DFT results

Crystal & Space group & Case & Method & Result & measured \\
\hline
MgRuGe & P4/nmm & - & PET-OMAD, harmonic (on a structure that the potential relaxed and DFT didn't) & ratio of the lowest phonon gap's upper edge to its lower (1 if there is no gap) by a learned potential 1; zero-point energy by a learned potential 34.8 meV per atom; vibrational entropy at 298 K by a learned potential 90.6 J/(mol K); harmonic heat capacity at 298 K by a learned potential 69.6 J/(mol K) & - \\
ordered Cd₀.₅Mg₀.₅Se & P3m1 & - & DFT-PBEsol & lowest optical phonon at the zone centre (negative if imaginary) 40.61 cm⁻¹; mean linear thermal expansion coefficient at 300 K 3.497 10⁻⁶/K; thermal expansion coefficient across the c axis at 300 K 4.385 10⁻⁶/K; thermal expansion coefficient along the c axis at 300 K 1.720 10⁻⁶/K; mean Grüneisen parameter at 300 K 0.363; heat capacity at constant pressure at 300 K 47.16 J/(mol K) & - \\
rutile-type osmium(IV) oxide (OsO2) & - & - & DFT-PBEsol & lowest optical phonon at the zone centre (negative if imaginary) 153.4 cm⁻¹; mean linear thermal expansion coefficient at 300 K 2.362 10⁻⁶/K; mean Grüneisen parameter at 300 K 0.763; heat capacity at constant pressure at 300 K 54.60 J/(mol K); entropy at 298.15 K 52.14 J/(mol K) & linear thermal expansion coefficient 0 10⁻⁶/K (rutile, along c, 298 K), heat capacity 57.09 J/(mol K) (tetragonal, 298 K), standard entropy 51.882 J/(mol K) (298 K) \\
calcium carbodiimide (CaCN2) & R-3m & - & DFT (LDA) & lowest optical phonon at the zone centre (negative if imaginary) 263.0 cm⁻¹; heat capacity at constant pressure at 300 K 67.92 J/(mol K); entropy at 298.15 K 68.60 J/(mol K) & heat capacity 83.24 J/(mol K) (298.15 K), standard entropy 81.6 J/(mol K) (F5_1, 298 K) \\
carbon (C) & Fd-3m & - & DFT-PBEsol & mean linear thermal expansion coefficient at 300 K 1.022 10⁻⁶/K; mean Grüneisen parameter at 300 K 0.744; heat capacity at constant pressure at 300 K 6.304 J/(mol K); entropy at 298.15 K 2.401 J/(mol K) & linear thermal expansion coefficient 1 10⁻⁶/K (diamond, 300 K, type IIa), Grüneisen parameter 1.1 (diamond, 298 K, from expansion), heat capacity 6.01 J/(mol K) (diamond, 300 K), standard entropy 2.44 J/(mol K) (diamond, 298 K, third-law calorimetry) \\
LaPb₃ & Pm-3m & - & PET-OMAD-S (machine-learned potential) & lowest optical phonon at the zone centre (negative if imaginary) 50.79 cm⁻¹; mean linear thermal expansion coefficient at 300 K 25.41 10⁻⁶/K; mean Grüneisen parameter at 300 K 2.437; heat capacity at constant pressure at 300 K 104.52 J/(mol K); entropy at 298.15 K 230.28 J/(mol K) & linear thermal expansion coefficient 17.7 10⁻⁶/K (298 K, thermal expansion measured between 77 and 900 K) \\
CuAu-I-type GaSb₀.₅As₀.₅ & - & - & PET-OMAD-S (machine-learned potential) & mean linear thermal expansion coefficient at 300 K 7.321 10⁻⁶/K; mean Grüneisen parameter at 300 K 0.777; heat capacity at constant pressure at 300 K 47.44 J/(mol K); entropy at 298.15 K 72.08 J/(mol K) & - \\
Ti₃Mo₂Si₃C & P6₃/mcm & - & PBEsol, quasi-harmonic to first order, at constant pressure, with the electrons' part, if any & heat capacity at constant pressure at 300 K by PBEsol 191.7 J/(mol K) & - \\
LaB₂C₂ & P4/mbm & - & PET-OMAD-S (machine-learned potential) & lowest optical phonon at the zone centre (negative if imaginary) 105.4 cm⁻¹; mean linear thermal expansion coefficient at 300 K 2.832 10⁻⁶/K; mean Grüneisen parameter at 300 K 0.579; heat capacity at constant pressure at 300 K 74.80 J/(mol K); entropy at 298.15 K 70.85 J/(mol K) & - \\
NbAu₂ & P6/mmm & element: Au & r2SCAN, harmonic, at constant volume & harmonic heat capacity at 298 K by r2SCAN 72.3 J/(mol K) & - \\
ordered Rb₀.₂₅K₀.₇₅F & Pm-3m & - & DFT-PBEsol & mean linear thermal expansion coefficient at 300 K 33.97 10⁻⁶/K; mean Grüneisen parameter at 300 K 1.649; heat capacity at constant pressure at 300 K 49.92 J/(mol K); entropy at 298.15 K 71.06 J/(mol K) & - \\
NaCa4B3O9 & Pm & - & a learned potential, harmonic, on a structure that the potential relaxed and DFT didn't & ratio of the lowest phonon gap's upper edge to its lower (1 if there is no gap) by a learned potential 1.26; zero-point energy by a learned potential 88.0 meV per atom; vibrational entropy at 298 K by a learned potential 303 J/(mol K) & - \\
SrBeAsH & P3m1 & temperature: 300 & self-consistent phonons (a learned potential corrected by r2SCAN, on DFT's structure as the potential relaxed it when warm) & vibrational free energy at 300 K by SCPH in a potential corrected to r2SCAN 54.7 meV per atom; vibrational entropy at 300 K by SCPH in a potential corrected to r2SCAN 86.8 J/(mol K); temperature from which it is stable by SCPH in a potential corrected to r2SCAN 0.0 K & - \\
Li₃WO₄ & P-1 & - & r2SCAN+U, harmonic & ratio of the lowest phonon gap's upper edge to its lower (1 if there is no gap) by r2SCAN+U 1; zero-point energy by r2SCAN+U 72.0 meV per atom; vibrational entropy at 298 K by r2SCAN+U 129.6 J/(mol K) & - \\
Co₂RhAl₃ & P-3m1 & - & DFT-PBEsol & mean linear thermal expansion coefficient at 300 K 9.057 10⁻⁶/K; mean Grüneisen parameter at 300 K 1.769; heat capacity at constant pressure at 300 K 133.80 J/(mol K); entropy at 298.15 K 137.64 J/(mol K) & - \\
zirconium monogermanide (ZrGe) & Cmcm & element: Ge & r2SCAN, harmonic & ratio of the lowest phonon gap's upper edge to its lower (1 if there is no gap) by r2SCAN 1; zero-point energy by r2SCAN 32.7 meV per atom; vibrational entropy at 298 K by r2SCAN 62.2 J/(mol K); mean frequency of Ge's vibrations by r2SCAN 182 cm⁻¹; mean force constant of Ge by r2SCAN 154 N/m; root-mean-square displacement of Ge along one axis at 0 K by r2SCAN 0.0381 Å & - \\
Zr₅Pb₃N & P6₃/mcm & - & a learned potential, quasi-harmonic to first order, at constant pressure, on a structure that the potential relaxed and DFT didn't & heat capacity at constant pressure at 300 K by a learned potential 213.3 J/(mol K) & - \\
Ba2SeCl2 & P-3m1 & - & PET-MAD, harmonic (on a structure that the potential relaxed and DFT didn't) & ratio of the lowest phonon gap's upper edge to its lower (1 if there is no gap) by a learned potential 1; zero-point energy by a learned potential 20.7 meV per atom; vibrational entropy at 298 K by a learned potential 217.0 J/(mol K); harmonic heat capacity at 298 K by a learned potential 121.5 J/(mol K) & - \\
MgSb₂Se₄ & C2/m & - & a learned potential, harmonic, on a structure that the potential relaxed and DFT didn't & ratio of the lowest phonon gap's upper edge to its lower (1 if there is no gap) by a learned potential 1; zero-point energy by a learned potential 25.5 meV per atom; vibrational entropy at 298 K by a learned potential 275.1 J/(mol K) & - \\
B1 rubidium chloride (RbCl) & - & - & DFT-PBEsol & mean linear thermal expansion coefficient at 300 K 38.03 10⁻⁶/K; mean Grüneisen parameter at 300 K 1.635; heat capacity at constant pressure at 300 K 51.74 J/(mol K); entropy at 298.15 K 95.28 J/(mol K) & linear thermal expansion coefficient 36 10⁻⁶/K (NaCl type), Grüneisen parameter 1.57 (NaCl structure, 298 K, thermal expansion data), heat capacity 52.38 J/(mol K) (298 K), standard entropy 95.9 J/(mol K) (B1, 298.15 K) \\
BaCd2P2 & P-3m1 & temperature: 300 & self-consistent phonons (a learned potential corrected by r2SCAN, on DFT's structure as the potential relaxed it when warm) & vibrational entropy at 300 K by SCPH in a potential corrected to r2SCAN 190.5 J/(mol K); temperature from which it is stable by SCPH in a potential corrected to r2SCAN 0.0 K & - \\
KCu₃S₂ & P-3m1 & element: K & r2SCAN, harmonic, at constant volume & harmonic heat capacity at 298 K by r2SCAN 138.0 J/(mol K) & - \\
body-centered cubic elemental potassium (K) & - & under 6 GPa & DFT-PBEsol & mean linear thermal expansion coefficient at 300 K 9.563 10⁻⁶/K; mean Grüneisen parameter at 300 K 0.591; heat capacity at constant pressure at 300 K 25.15 J/(mol K); entropy at 298.15 K 49.71 J/(mol K) & K (Im-3m) at ambient pressure: linear thermal expansion coefficient 83 10⁻⁶/K (295 K), Grüneisen parameter 1.37 (298 K), standard entropy 15.2 cal/(mol K) (298 K, heat capacity integration); K (bcc, Im-3m) at ambient pressure: heat capacity 29.5 J/(mol K) (298 K) \\
rutile tin(IV) oxide (SnO2) & P4₂/mnm & rutile-type starting structure & PET-OMAD-S (machine-learned potential) & entropy at 298.15 K 56.97 J/(mol K) & standard entropy 49 J/(mol K) (298 K) \\
potassium lanthanum sulfide (KLaS2) & R-3m & - & PET-OMAD-S (machine-learned potential) & mean linear thermal expansion coefficient at 300 K 11.86 10⁻⁶/K; mean Grüneisen parameter at 300 K 0.923; heat capacity at constant pressure at 300 K 96.56 J/(mol K); entropy at 298.15 K 149.60 J/(mol K) & - \\
BaSrZnPb & F-43m & element: Sr & a learned potential, harmonic, at constant volume, on a structure that the potential relaxed and DFT didn't & harmonic heat capacity at 298 K by a learned potential 98.4 J/(mol K) & - \\
PbSb2O6-type SrSb2O6 & P-31m & - & PBEsol, quasi-harmonic to first order, at constant pressure & heat capacity at constant pressure at 300 K by PBEsol 171.0 J/(mol K) & - \\
ordered YSc₀.₅Ga₀.₅N₂ & R-3m & - & PET-OMAD-S (machine-learned potential) & lowest optical phonon at the zone centre (negative if imaginary) 75.36 cm⁻¹; mean linear thermal expansion coefficient at 300 K 11.39 10⁻⁶/K; thermal expansion coefficient across the c axis at 300 K 11.31 10⁻⁶/K; thermal expansion coefficient along the c axis at 300 K 11.56 10⁻⁶/K; mean Grüneisen parameter at 300 K 2.239; heat capacity at constant pressure at 300 K 82.72 J/(mol K) & - \\
MgGa₂As₂S₄ & P-3m1 & - & r2SCAN+rVV10, harmonic, at constant volume & harmonic heat capacity at 298 K by r2SCAN 200.7 J/(mol K) & - \\
ordered K₀.₅Li₀.₅IO₃ & R3 & element: K & a learned potential, harmonic, at constant volume, on a structure that the potential relaxed and DFT didn't & harmonic heat capacity at 298 K by a learned potential 99.5 J/(mol K) & - \\
dipotassium monosulfide (K2S) & Fm-3m & - & DFT (LDA) & mean linear thermal expansion coefficient at 300 K 22.70 10⁻⁶/K; mean Grüneisen parameter at 300 K 1.255; heat capacity at constant pressure at 300 K 73.89 J/(mol K); entropy at 298.15 K 114.15 J/(mol K) & heat capacity 74.7 J/(mol K) (298 K) \\
ordered Sn₀.₇₅Si₀.₂₅O₂ & Immm & - & PET-OMAD-S (machine-learned potential) & mean linear thermal expansion coefficient at 300 K 4.897 10⁻⁶/K; mean Grüneisen parameter at 300 K 1.054; heat capacity at constant pressure at 300 K 54.27 J/(mol K); entropy at 298.15 K 49.23 J/(mol K) & - \\